AlAs by PBE (remark: without LO-TO splitting) -> highest Γ-point phonon frequency 346 cm-1 [measured: highest zone-centre phonon 363 cm⁻¹ (zinc blende, Raman)]
UNpReB₆ [#55] by r²SCAN -> formation energy -0.60 eV/atom